DFT results

## Co(0001) [P63/mmc]/MgTiO3(0001) [R-3]
r²SCAN+rVV10 results
d_min (film–substrate): 2.74 angstrom
interface dipole (ID): 1.43 eV

## ReMnBa2O6 (#225)
r²SCAN+U results
real part of the relative permittivity at 633 nm: 4.5
dielectric loss factor ε″ at 633 nm wavelength: 0.53

## In2NbTi2N2 (#160)
r2SCAN meta-GGA results
shear modulus G: 60 GPa
E: 159 GPa

## Zn3CdSeTe3 (#160)
r2SCAN meta-GGA results
lattice parameter along the a axis: 4.328 angstrom
unit-cell parameter c: 42.35 angstrom
mass per unit volume: 5.585 g/cm3
average nearest-neighbor distance: 2.599 angstrom
smallest first-neighbour distance of zinc: 2.452 angstrom
maximum first-shell bond length around zinc: 2.651 angstrom

## double perovskite MnNiY2O6
r²SCAN+U results
one-dimensional rms displacement of Y atoms at 0 K: 0.035 angstrom
one-dimensional rms displacement of Ni atoms at 0 K: 0.037 angstrom
one-dimensional rms displacement of Mn atoms at 0 K: 0.033 angstrom
one-dimensional rms displacement of O atoms at 0 K: 0.053 angstrom

## Pt5TiSi (#123), neutral missing Pt atom
DFT (PBEsol) results
change in total supercell magnetisation on introducing a vacancy: 0.00 μ_B

## Sc2Te3 (#12), at T = 600 K
r²SCAN+rVV10 results
phonon frequency below which 50% of the heat is carried: 38 cm^-1
phonon frequency below which 90% of the heat is carried: 102 cm^-1

## rock-salt TlBr (#225)
r²SCAN+rVV10 results
specific heat cv at 298 K: 0.174 kJ/(kg K)

## SnIn2FeO6 (#1)
r²SCAN+U results
electron effective mass at 12° from [101]: 0.23 m_e
electron effective mass perpendicular to that direction: 0.25 m_e

## V5Te4 (C2/m), at 600 K
r2SCAN meta-GGA results
phonon frequency below which 50% of the heat is carried: 51 cm^-1
phonon frequency below which 90% of the heat is carried: 92 cm^-1

## La11Pd4Zn9 (Cmmm)
r2SCAN meta-GGA results
occupation n_3d per Zn atom: 9.9
EF-referenced center of mass of the occupied Zn 3d partial DOS: -7.11 eV

## Ga16Ir7Zr6 (#225)
r2SCAN meta-GGA results
mean atoms-in-molecules (AIM) basin volume for Zr: 15.1 Å^3
mean atoms-in-molecules (AIM) basin volume for Ir: 22.0 Å^3
mean atoms-in-molecules (AIM) basin volume for Ga: 14.0 Å^3

## cubic Hf3N4, uniaxially strained by -3% along [110]
LC-ωPBE results
theoretical VBM–CBM gap: 6.69 eV
observed: unstrained Hf3N4 (I-43d): band gap 1.8 eV (at an unstated temperature, by x-ray absorption and emission)

## Tl2KCsBr4 (#10)
r²SCAN + SOC results
spin splitting of the valence band: 0.00 meV
linear-in-k valence-band spin-splitting parameter: 0.00 eV Å
conduction band spin-splitting energy: 0.00 meV
conduction-band spin-splitting constant α: 0.00 eV Å

## Sr3O5C (#140), Y dopant on a Sr site, Wyckoff site 8h, x = 0.18, y = 0.68, z = 0
r²SCAN with HSE06 band edges results
E_ZPL (hole capture, initial charge 0): 5.38 eV
reorganisation energy λ for hole capture by a centre of charge 0: 1.05 eV
⟨ħω⟩ (h⁺ capture, initial q = 0): 62 meV
HR factor S, lower limit (h⁺ capture, charge state 0): 16.9
classical energy barrier for hole capture by multiphonon emission at charge 0: 4.48 eV
emission peak energy for radiative hole capture in charge state 0: 4.33 eV

## RhTaO4 (P2/c), Mn substituting for Rh, 1 in 4
r2SCAN meta-GGA results
cell spin magnetic moment: 4 μ_B
maximum site-projected spin moment: 3.541 μ_B

## La8RhIrPt2 (P2/m)
r2SCAN meta-GGA results
stiffness coefficient c46: 2.9 GPa

## Pb2HF5 (#63)
HSE06 hybrid DFT results
theoretical VBM–CBM gap: 5.22 eV

## ilmenite-type TiCdO3
Kwant, on bands from HSE06 with spin-orbit coupling results
remark: or less, for an indirect gap, without phonons
tunneling current density at 0.3 V reverse bias: -6 log₁₀ of A/cm²

## InCdScO4 (#160)
DFT (PBEsol) results
K0: 147 GPa

## Zn2BaF6 (#12)
r2SCAN meta-GGA results
remark: has imaginary modes; without LO-TO splitting
top zone-centre optical mode: 462 cm^-1

## Y2CaS4 (#62)
r2SCAN meta-GGA results
dNN(Y–S): 2.65 angstrom
dNN(Ca–S): 2.98 angstrom

## In8ZrRu(BO3)10 (P1)
r2SCAN meta-GGA results
ΔEf: -2.31 eV atom⁻¹

## TaSmO4 (#13)
r2SCAN meta-GGA results
stiffness coefficient c11: 304 GPa
stiffness coefficient c12: 105 GPa
stiffness coefficient c13: 132 GPa
stiffness coefficient c22: 213 GPa
stiffness coefficient c23: 101 GPa
stiffness coefficient c33: 311 GPa

## Y8Si3PTe4 (#166)
r²SCAN+rVV10 results
plasma frequency ωp: 2.73 eV
rms Fermi velocity ⟨v_F²⟩^(1/2): 6.59 ×10⁵ m/s
figure of merit ρ0λ: 44.2 ×10⁻¹⁶ Ω m²
lowest Drude plasma frequency: 2.46 eV
maximum plasma frequency: 2.85 eV
resistivity–mean free path product along the best axis: 41.0 ×10⁻¹⁶ Ω m²

## Bi2CaO6 (#162)
r2SCAN meta-GGA results
zz component of the Ca electric-field-gradient tensor in its principal axis system: -0.03 ×10²¹ V/m²
(Vxx − Vyy)/Vzz at the Ca site: 0.00
abs(CQ) for Ca: 0.030 MHz
highest ν_NQR(Ca): 0.006 MHz
zz component of the Bi electric-field-gradient tensor in its principal axis system: 14.1 ×10²¹ V/m²
(Vxx − Vyy)/Vzz at the Bi site: 0.00

## γ-P3N5 (#44)
r2SCAN meta-GGA results
√⟨u_a²⟩ of P at 298 K: 0.042 angstrom
root-mean-square displacement of phosphorus atoms along b at 298 K: 0.055 angstrom
rms displacement of P along c at 298 K: 0.054 angstrom
√⟨u_a²⟩ of N at 298 K: 0.050 angstrom
root-mean-square displacement of nitrogen atoms along b at 298 K: 0.070 angstrom
rms displacement of N along c at 298 K: 0.067 angstrom

## AgPdZr4(101) surface (#123), 12.6 Å thick
r²SCAN+SOC results
WF: 3.25 eV

## CoMoGe (#62)
r2SCAN meta-GGA results
density of electronic states at εF: 0.47 per eV per atom

## LaSc2Cu4Al (R-3m)
r2SCAN meta-GGA results
occupation n_3d per Cu atom: 9.7
EF-referenced center of mass of the occupied Cu 3d partial DOS: -3.43 eV
occupation n_3p per Al atom: 2.9
EF-referenced center of mass of the occupied Al 3p partial DOS: -3.08 eV

## GaIn2Rh2 (#71)
r2SCAN meta-GGA results
absorption cross section per unit volume of a small sphere in water from 400 to 700 nm: 21 μm²/μm³
absorption cross section per unit volume of a small sphere in water from 700 to 1350 nm: 7.4 μm²/μm³

## SrHI (#129)
r²SCAN+rVV10 results
dNN(Sr–H): 2.51 angstrom
dNN(Sr–I): 3.39 angstrom